First-principles data

Q: What does r²SCAN give for orthorhombic molybdenum iridium boride (Mo2Ir3B5) (Imm2, orthorhombic) (remark: metallic, and in good metals electrons carry most of the heat)?
A: The bulk/shear modulus ratio is 1.64, the longitudinal wave velocity is 6.62 km s⁻¹, the vt is 3.84 km s⁻¹, the Debye-averaged speed of sound is 4.26 km s⁻¹, the Debye temperature θD is 577 K and the κL,min is 1.6 W/m-K.

Q: What does HSE12s give for spinel Si3N4?
A: The calculated bandgap energy is 4.91 eV.
Measurements on it find a band gap of 4.8 eV (cubic spinel, powder, soft X-ray absorption and emission spectroscopy).

Task: estimate the r²SCAN+U result for monoclinic niobium vanadium oxide (NbVO4) (C2/m, monoclinic) (at 300 K).
Answer: Λ_median of heat-carrying phonons 50 nm, median group speed of heat-conducting phonon modes 3.5 km s⁻¹ and median phonon lifetime (heat-carrying modes) 12 ps

Q: What does r²SCAN+U give for monoclinic manganese vanadium oxide (MnVO4) (C2/c, monoclinic)?
A: The modulus of rigidity is 50 GPa and the elastic modulus is 122 GPa.

Task: estimate the GGA-PBEsol result for rhombohedral Li2KAsI6 (R-3, rhombohedral).
Answer: c33 12.35 GPa, c44 4.00 GPa, ν_VRH 0.253, longitudinal acoustic velocity (polycrystalline average) 2.197 km s⁻¹, S-wave velocity of the polycrystalline material 1.263 km s⁻¹ and elastic-constant Debye temperature TD 124.8 K

Task: estimate the r²SCAN result for tetragonal LaY2In9 intermetallic (P4/mmm, tetragonal).
Answer: bulk elastic modulus 58 GPa

Q: What does GGA-PBEsol give for cubic VMnAl2 intermetallic (F-43m, cubic) (-1% uniaxial strain along [110])?
A: The min. optical phonon freq. at Γ (imag. as negative) is 208.8 cm⁻¹.

Task: estimate the r²SCAN + SOC result for HfFeB3 (Cmcm).
Answer: m_orb(Fe) for M ∥ c 0.059 Bohr magnetons and orbital moment of Fe with magnetisation in the [1 −0.08 0] direction 0.076 Bohr magnetons

Q: What does HSE give for the (100) facet of tetragonal Ti5ZnGa2 intermetallic (I4/mmm, tetragonal) (9.9 Å film) (remark: doubtful: it includes the strain energy of another functional's geometry)?
A: The surface energy σ is 1.82 J m-2.

Q: What does r²SCAN give for tetragonal HfPd12Al3 intermetallic (P4/mmm, tetragonal)?
A: The N_5d(EF) of Hf in states/(eV·Hf atom) is 0.43, the N_4d(EF) of Pd in states/(eV·Pd atom) is 0.60 and the N_3p(EF) of Al in states/(eV·Al atom) is 0.14.

Q: What does r²SCAN give for trigonal francium palladium carbide (Fr2PdC2) (P-3m1, trigonal)?
A: The number of electrons in occupied 4d states per Pd atom is 9.3, the occupied Pd 4d band centre relative to the VBM is -1.52 eV, the number of electrons in occupied 2p states per C atom is 3.3 and the occupied C 2p band centre relative to the VBM is -3.13 eV.

Task: estimate the r²SCAN result for U5Ge4 (P63/mcm).
Answer: heat of formation -0.38 eV per atom